Calculated properties

Within DFT-r2SCAN, TiPtGa [P63/mmc] is found to have a volume per atom of 15.3 Å³ per atom.
Within r²SCAN+U, CrOsO4 [P21212, #18] is found to have a volume per atom of 10.2 Å³ per atom.
Within DFT-r2SCAN, Pd3Pt4Cu4 [R-3m, #166] is found to have a volume per atom of 14.0 Å³ per atom.
Within DFT-PBEsol, AlB2-type zirconium diboride (+1.6% uniaxial deformation along [11-20]) is found to have a volume per atom of 10.2 Å³ per atom. Experiment gives unstrained ZrB2 (P6/mmm) a volume of 10.18 Å³/atom (diffraction).